* monoclinic Ge5 Pb1 S1 Se5 [Pm, #6]: SCAN+rVV10 computed bandgap 0.27 eV
* monoclinic Bi1 Ca6 N2 Sb3 Sc2 [C2, #5]: optB88-vdW computed bandgap 0.00 eV
* Bi4(P2Se6)3 [P21/c]: r2SCAN+rVV10 computed bandgap 1.54 eV
* monoclinic strontium tantalum sulfide (SrTa2S6) [C2/m, #12]: HSE06 hybrid DFT computed bandgap 1.98 eV
* LaPdZn2Si [Imm2]: r2SCAN+SOC computed bandgap 0.00 eV
* tetragonal cobalt tantalum oxide (CoTa2O6) [P42/mnm, #136]: HSE06, corrected for spin-orbit coupling computed bandgap 3.95 eV [expt.: band gap 3.22 eV (trirutile, powder, UV-Vis diffuse reflectance)]
* trigonal C1 Ge5 Si2 [P3m1, #156]: HSE06 hybrid DFT computed bandgap 0.00 eV
* cubic BaZrO3: HSE06 hybrid DFT computed bandgap 4.72 eV [expt.: band gap 5.33 eV (cubic perovskite)]
* Hf2IrGe2 [P4/mbm]: r2SCAN meta-GGA computed bandgap 0.00 eV
* monoclinic Cl2 Hg1 Sb2 Se2 [C2/m, #12], (001) biaxial strain, ε = +0.8%: evGW@r2SCAN computed bandgap 1.80 eV
* monoclinic F4 O1 W1 [C2/c, #15]: HISS computed bandgap 7.10 eV
* monoclinic Ge1 Rh2 Si1 Sr1 [Cm, #8]: MS1 computed bandgap 0.00 eV